Simulation summary

Within hybrid DFT (HSE06), K<sub>2</sub>MgGeSe<sub>4</sub> in I-42m, no. 121 (biaxially strained by +1.2% in the (110) plane) is found to have a calculated smallest direct gap of 2.988 eV. Within r2SCAN with HSE06 band edges, Mo on Nb's site in Nb2O2(SO4)3 in Pna21 (site 4a at 0.06 0.12 0) (remark: Its formation energy is below zero at every Fermi level, so either the crystal takes up this defect in bulk, or a competing phase that would limit it isn't listed) is found to have an E<sub>ZPL</sub> (electron capture, initial charge +1) of 2.51 eV, a lattice relaxation energy for electron capture by the +1 charge state of 1.07 eV, a mean phonon energy of the q → q − 1 electron-capture transition with q = +1 of 103 meV, a lower bound to the Huang-Rhys S factor for electron capture at a centre in charge state +1 of 10.3, a classical barrier for nonradiative electron capture in the +1 charge state of 0.49 eV and a luminescence band maximum for radiative capture of an electron by the defect with charge +1 of 1.45 eV. TlCeMgS3 in Pnma was studied in r2SCAN+rVV10, where its mean atomic volume equals 24.7 A^3/atom. When NaSnAs (P63mc) is measured, the smallest direct gap is 0.76 eV (powder, diffuse reflectance). Within TASK, NaSnAs in P3m1, no. 156 is found to have a calculated smallest direct gap of 1.813 eV. Cs<sub>2</sub>CaCu<sub>2</sub>Cl<sub>6</sub> in C2/m, no. 12 was studied in r2SCAN+rVV10, where its DOS effective mass m<sub>d</sub>* of the conduction band equals 0.50 m0, its effective DOS N<sub>c</sub> (T = 300 K) equals 8.8e+18 cm^-3, its splitting between the lowest and second-lowest conduction bands equals 0.83 eV, its hole effective mass equals 6.7 m0, its hole DOS mass m<sub>dh</sub> equals 8.4 m0 and its N<sub>V</sub> (300 K) equals 6.1e+20 cm^-3. Within DFT (PBEsol), a (1 0 1) slab of YZrRh in Pnma, no. 62 is found to have a workfunction of 3.23 eV. Within mBEEF, a neutral titanium antisite on the niobium site (Ti<sub>Nb</sub>) in K<sub>3</sub>TiNb<sub>2</sub>O<sub>9</sub> in P-3m1, no. 164 (30 atoms/cell) is found to have a density of states within about 0.4 eV of the Fermi energy of 0.458 states/eV per atom. Within r2SCAN+U shifted to the HSE06 gap, BaFe<sub>2</sub>Nb<sub>4</sub>O<sub>14</sub> in P-1, no. 2 is found to have a long-wavelength limit of the optical refractive index n<sub>∞</sub> of 1.91, an ε<sub>∞</sub> of 3.64, a refractive index n (λ = 589 nm) of 1.96, a Δn(λ → ∞) of 0.058, a 589 nm birefringence of 0.065 and an Abbe number of 25.